First-principles data

With r²SCAN, we obtain for Y2InSi2 (space group P4/mbm, tetragonal) a n(Y 4d) per atom summed over filled states of 2.2, an occupied Y 4d band center relative to the Fermi level of -2.65 eV, a n(In 5s) per atom summed over filled states of 1.1, an occupied In 5s band center relative to the Fermi level of -6.27 eV, a n(In 5p) per atom summed over filled states of 2.1 and an occupied In 5p band center relative to the Fermi level of -3.50 eV.
Calculations on Ba2YCo2F11 (space group P3_2, trigonal) with r²SCAN+U yield a mean Bader charge on barium atoms of 1.75 e, a mean Bader charge on yttrium atoms of 2.38 e, a mean Bader charge on cobalt atoms of 1.53 e and a mean Bader charge on fluorine atoms of -0.81 e.
With r²SCAN+rVV10, against HSE06's band edges, we obtain for a Cl-on-S substitution (ClS) in InAsS4 (space group I-4, tetragonal) a donor CTL below the CB minimum of 1.54 eV, an acceptor energy level EA measured from the top of the valence band of 1.44 eV and an ionization energy of the deepest defect level, measured from the nearer band edge of 1.44 eV.
With r²SCAN+rVV10, we obtain for Li3NdHo2Te6 (space group C2/m, monoclinic) an average volume per atom of 28.7 Å³/atom.
Calculations on CrMoPd8 (space group P4/m, tetragonal) (same cell size and shape as CrMoNi8) with r²SCAN yield a lowest zone-centre optic mode frequency (negative when imaginary) of 189.1 cm⁻¹.
Calculations on SrNb2O6 (space group P21/c) with a search for surface states (r²SCAN) yield a theoretical extension of empty surface states into the gap from the conduction band edge of 0.00 eV, a theoretical extent of occupied surface states into the band gap of 0.44 eV and a theoretical part of the energy gap Eg taken up by surface states of 0.44 eV.
With r²SCAN+U, we obtain for V5W3O20 (space group P1, triclinic) an E_VBM − E_VBM(opposite spin) of 1.20 eV and an absolute difference between majority- and minority-spin CBM energies of 0.05 eV.
Calculations on Ta2GaC (space group R3m, rhombohedral) with WC yield a density of electronic states g(E) within roughly 0.2 eV on either side of the Fermi level of 0.348 states/eV per atom and an avg. Fermi velocity vF of 5.488 10⁵ m/s.
With r²SCAN, we obtain for SrPtZn4 (space group P-6m2, hexagonal) a dNN(Pt–Zn) of 2.63 Å, a nearest-neighbour Zn–Zn distance of 2.65 Å and a dNN(Sr–Pt) of 3.16 Å.
With r²SCAN, we obtain for MgAuZn3 (space group P2_1/m, monoclinic) a plasma frequency ωp of 6.00 eV, a square root of the mean-square Fermi velocity of 8.39 ×10⁵ m/s, a product of resistivity and mean free path of 12.3 ×10⁻¹⁶ Ω m², a minimum plasma frequency of 5.58 eV, an ωp,max of 6.33 eV and a ρ0λ along the best axis of 11.3 ×10⁻¹⁶ Ω m².
Calculations on Nb3Co8Pt (space group P3m1, trigonal) (at 9 gigapascals) with GGA-PBEsol yield a theoretical band gap of 0.00 eV.
With SevenNet-l3i5 (machine-learned potential), we obtain for YW2Si2C (space group P4/mmm) a C44 of 44.27 GPa, a ν_VRH of 0.340, an aggregate compressional wave velocity VP of 5.247 km s⁻¹, a transverse elastic wave velocity in the polycrystal of 2.586 km s⁻¹ and an elastic Debye temperature θD of 345.2 K.
With r²SCAN, we obtain for Ag8GaAl4 (space group Amm2, orthorhombic) a gallium electric field gradient (Vzz) of -2.75 ×10²¹ V/m², a gallium electric field gradient (EFG) asymmetry parameter of 0.78, a magnitude of CQ(Ga) of 11.4 MHz and a highest nuclear quadrupole resonance frequency of gallium of 6.23 MHz.
With HSE, we obtain for a (100) slab of PbGe(PO4)2 (space group C2/c, monoclinic) (terminated by a half layer of Pb over O, from the bulk band edges) a surface IP of 6.87 eV.
Calculations on Au8Zn2Ge (space group Cm, monoclinic) with r²SCAN yield a n(Ge 4p) per atom summed over filled states of 3.1 and an occupied Ge 4p band center relative to the Fermi level of -4.03 eV.
Calculations on a-SiCaOx (Si:Ca = 92:8) with r²SCAN+rVV10 (remark: a learned potential made the glass; this method failed its lab check; its conductivities tend to be low) yield a κAF(600 K) of 1.18 W m⁻¹ K⁻¹.
With PET-MAD-S 1.6 (machine-learned potential), we obtain for Ga3B2As4Sb (space group Cm, monoclinic) a bulk modulus B of 79 GPa.
With PET-OMAD-S (machine-learned potential), we obtain for NiAs-type PtSn (space group P63/mmc) (+1.6% biaxial strain in the (11-20) plane) an average volume per atom of 20.2 Å³/atom. As measured, unstrained PtSn (P63/mmc) has a volume of 19.91 Å³/atom (diffraction).
Calculations on FeCoB (space group Ima2) with WC yield a magnetization M of 1.01 μB/atom.
With MS1, we obtain for Ga3PAs2 (space group I-4m2) an average volume per atom of 22.2 Å³/atom.
With r²SCAN+U+rVV10, we obtain for Cs3KMn2Cl8 (space group P-3m1, trigonal) an E_above_hull of 66 meV/atom and a mass per unit volume of 2.93 g/cm³.
Calculations on Cu5AlO3S (space group P-1, triclinic) with r²SCAN+rVV10 yield a formation energy from the elements of -1.09 eV/atom.
With r²SCAN, we obtain for Nb2CuZn (space group P4/mmm) a niobium electric field gradient (Vzz) of 3.96 ×10²¹ V/m², a niobium electric field gradient (EFG) asymmetry parameter of 0.00, a magnitude of CQ(Nb) of 30.6 MHz, a highest nuclear quadrupole resonance frequency of niobium of 5.10 MHz, a copper electric field gradient (Vzz) of -3.09 ×10²¹ V/m² and a copper electric field gradient (EFG) asymmetry parameter of 0.00.
With r²SCAN shifted to the HSE06 gap, we obtain for Ba3(UO2)2(As2O7)(AsO4)2 (space group C2/c, monoclinic) a refractive index at 589 nm in a direction 41° from the a axis of 1.77, an index of refraction along b at a wavelength of 589 nm of 1.79 and a 589 nm refractive index for polarization 36° off the c-axis of 1.85.